{"compound": "Pd3Ag4(017)", "space_group": "Immm", "method": "DFT (r2SCAN)", "surface formation energy [J/m²]": 1.17}
{"compound": "Ca2PdCu3P4", "space_group": "P-4m2", "method": "DFT (r2SCAN)", "formation energy per atom [eV/atom]": -0.66}
{"compound": "BaOsF6", "space_group": "R-3", "method": "DFT (r2SCAN)", "magnetic moment [μB per atom]": 0.25}
{"compound": "Rh8Sn(001)", "space_group": "I4/mmm", "system": "d_slab = 3.8 Å", "method": "hybrid DFT (HSE06)", "remark": "doubtful: the k-mesh, or the interpolation on it, may be too coarse", "DOS near EF (about ±0.2 eV) [states/eV per atom]": 0.986}
{"compound": "Ba2Au4In3Sn", "space_group": "P-4m2", "method": "DFT (r2SCAN)", "electric field gradient (EFG) Vzz at barium nuclei [×10²¹ V/m²]": 1.56, "Ba quadrupolar asymmetry parameter ηQ": 0.72, "magnitude of e²qQ/h at the Ba site [MHz]": 8.90, "highest Ba NQR frequency [MHz]": 4.82, "electric field gradient (EFG) Vzz at tin nuclei [×10²¹ V/m²]": -10.5, "Sn quadrupolar asymmetry parameter ηQ": 0.00}
{"compound": "Mg4B6O13", "space_group": "I-43m", "method": "DFT (r2SCAN)", "remark": "signs depend on the cell's orientation", "second harmonic generation (SHG) coefficient d14 [pm/V]": 1.03}
{"compound": "MnAl2O4 spinel", "space_group": "Fd-3m", "method": "DFT (r2SCAN)", "remark": "not the ground state; doubtful: two programs disagree under PBEsol", "elastic modulus C12 [GPa]": 167.0, "polycrystalline Poisson's ratio ν (Hill average)": 0.317, "longitudinal acoustic velocity (polycrystalline average) [km/s]": 8.699, "expt.": "C12 164.8 GPa (single crystal, Brillouin scattering)"}
{"compound": "CoNi2Zn2P2S2", "space_group": "P3m1", "method": "r2SCAN+rVV10", "cell volume per atom [Å³/atom]": 15.7}
{"compound": "SrLaMnWO6", "space_group": "I-4", "method": "r2SCAN+U", "largest sphere-integrated spin magnetic moment [Bohr magnetons]": 4.14}
{"compound": "Pb3MoO6", "space_group": "C2/m", "system": "biaxial ε∥ = -3%, (001) plane", "method": "hybrid DFT (HSE06)", "optical absorption threshold at 10 per micron [eV]": 3.151, "R at 589 nm [%]": 21.29, "index of refraction n for 589 nm light": 2.713, "extinction coefficient at 589 nm": 0.001, "index of refraction n for 193 nm light": 2.043, "extinction coefficient at 193 nm": 1.417}
{"compound": "non-crystalline germanium-arsenic-tellurium-selenium (50 at.% Ge, 18 at.% As, 16 at.% Te and 16 at.% Se)", "method": "r2SCAN+rVV10", "remark": "a learned potential made the glass", "density ρ [g/cm^3]": 5.113, "Young's modulus of elasticity [GPa]": 38.3, "average coordination number": 3.19, "bond length averaged over all bonds [angstrom]": 2.531, "energy of formation from the elements [eV/atom]": 0.0375}
{"compound": "InGaAsP", "space_group": "P-4m2", "system": "+1.5% uniaxial strain along [001]", "method": "HISS", "minimum optical phonon frequency ω_min at the Γ point (imaginary modes negative) [cm⁻¹]": 58.91}
{"compound": "ordered CdS0.25Se0.75", "space_group": "Pmn2_1", "system": "under an applied pressure of 6 GPa", "method": "Stillinger-Weber (force field)", "cell volume per atom [Å³/atom]": 24.5}
{"compound": "YIrZn", "space_group": "Pnma", "method": "DFT (r2SCAN)", "density of states at the Fermi energy [per eV per atom]": 0.47}
{"compound": "ThNI", "space_group": "P4/nmm", "system": "vacant N site", "method": "r2SCAN+rVV10 with HSE06 band edges", "remark": "further charges may be stable", "unpaired electron number in the q = +3 state": 0.00, "unpaired electron number in the q = +2 state": 1, "unpaired electron number in the q = +1 state": 0.00}
{"compound": "rutile SnO2", "system": "[001]–[110] shear strain: +3.6%", "method": "PET-MAD-S 1.6+D3(BJ) (machine-learned potential)", "minimum optical phonon frequency ω_min at the Γ point (imaginary modes negative) [cm⁻¹]": 105.0}
{"compound": "V6Ni16Si7 G-phase", "method": "DFT (r2SCAN)", "magnetic moment [μB per atom]": 0.12}
{"compound": "K3Ag3As2", "space_group": "R-3m", "system": "Mn on Ag's site", "method": "r2SCAN+rVV10 with HSE06 band edges", "(+1/0) level relative to the valence band maximum [eV]": 0.89, "(+1/0) level's depth below the conduction band minimum [eV]": 0.75}
{"compound": "Ba5Y8Ni4O21", "space_group": "I4/m", "method": "r2SCAN+U", "ab-plane effective electron mass [m_0]": 3.1, "c-axis electron effective mass [m_0]": 2.3}
{"compound": "4H-SiC covered by Tm0.9Ba0.1O1.45", "method": "DFT (r2SCAN)", "remark": "a learned potential made the glass", "density of the insulating layer [g/cm^3]": 8.565, "optical dielectric constant of the insulator": 3.735}
{"compound": "ordered Ge0.25Si0.75", "space_group": "R-3m", "method": "DFT (r2SCAN)", "cell volume per atom [Å³/atom]": 20.7}
{"compound": "P2TeO6F2", "space_group": "P-3", "method": "r2SCAN+rVV10", "formation energy per atom [eV/atom]": -2.10}
{"compound": "KNaYF5", "space_group": "C2/c", "method": "DFT (r2SCAN)", "magnitude of e²qQ/h at the Na site [MHz]": 2.43, "highest Na NQR frequency [MHz]": 1.28, "electric field gradient (EFG) Vzz at yttrium nuclei [×10²¹ V/m²]": 6.51, "Y quadrupolar asymmetry parameter ηQ": 0.88}
{"compound": "Li2CuO2", "space_group": "Immm", "method": "r2SCAN+U", "largest local moment [Bohr magnetons]": 0.66, "magnetic polarization J [T]": 0.00, "energy of the lowest non-ferromagnetic order relative to the ferromagnetic state [meV per magnetic atom]": -3, "expt.": "ordered moment 0.92 μB (for Cu, very low temperature), saturation moment per atom 0.198 μB (single crystal, in a saturating field, 1.45 K, pulsed-field magnetization to 60 T)"}
{"compound": "ZnBrCl", "space_group": "Cmc2_1", "method": "r2SCAN+rVV10", "average electron effective mass [m_0]": 0.36}
{"compound": "film of perovskite LaLuO3(100) on tetragonal BaSrTi2O6(100) [perovskite (110)]", "method": "r2SCAN+rVV10", "interface separation energy [J/m²]": 2.77, "minimum distance across the interface d_min [angstrom]": 1.98, "interfacial dipole [eV]": -0.551}
{"compound": "Ti3Cu", "space_group": "P4/mmm", "method": "hybrid DFT (HSE06)", "remark": "doubtful: it includes the strain energy of another functional's geometry", "formation energy per atom [eV/atom]": -0.03}
{"compound": "1T-SnSe2", "space_group": "P-3m1", "system": "n-type conduction", "method": "HSE06 + spin-orbit coupling", "600 K Seebeck coefficient when doped to 1e+18 carriers per cubic centimeter [μV K⁻¹]": -614, "600 K Seebeck coefficient when doped to 1e+19 carriers per cubic centimeter [μV K⁻¹]": -416, "600 K Seebeck coefficient when doped to 1e+20 carriers per cubic centimeter [μV K⁻¹]": -224, "600 K Seebeck coefficient when doped to 1e+21 carriers per cubic centimeter [μV K⁻¹]": -68}
{"compound": "CaYPdGa", "space_group": "Amm2", "method": "DFT (r2SCAN)", "electric field gradient (EFG) Vzz at palladium nuclei [×10²¹ V/m²]": 11.5, "Pd quadrupolar asymmetry parameter ηQ": 0.63, "magnitude of e²qQ/h at the Pd site [MHz]": 184, "highest Pd NQR frequency [MHz]": 51.7, "electric field gradient (EFG) Vzz at gallium nuclei [×10²¹ V/m²]": 6.89, "Ga quadrupolar asymmetry parameter ηQ": 0.69}
{"compound": "Sc6Sn2N", "space_group": "P-3m1", "method": "MACE-MPA-0 (machine-learned potential)", "formation energy per atom [eV/atom]": -0.85}
{"compound": "ordered ZrNbAl0.5Ga0.5", "space_group": "Cmcm", "method": "HSE12s", "remark": "doubtful: the cell and its end members may not have kept one structure", "energy relative to the composition-weighted average of ZrNbGa and ZrNbAl in their I4/mmm forms [meV/atom]": 1.620}
{"compound": "zircon-type ZrSiO4", "system": "pair made of N substituting for O and Y substituting for Zr", "method": "DFT (r2SCAN)", "(0/-1) level relative to the valence band maximum [eV]": 1.22, "(-1/-2) level relative to the valence band maximum [eV]": 2.16}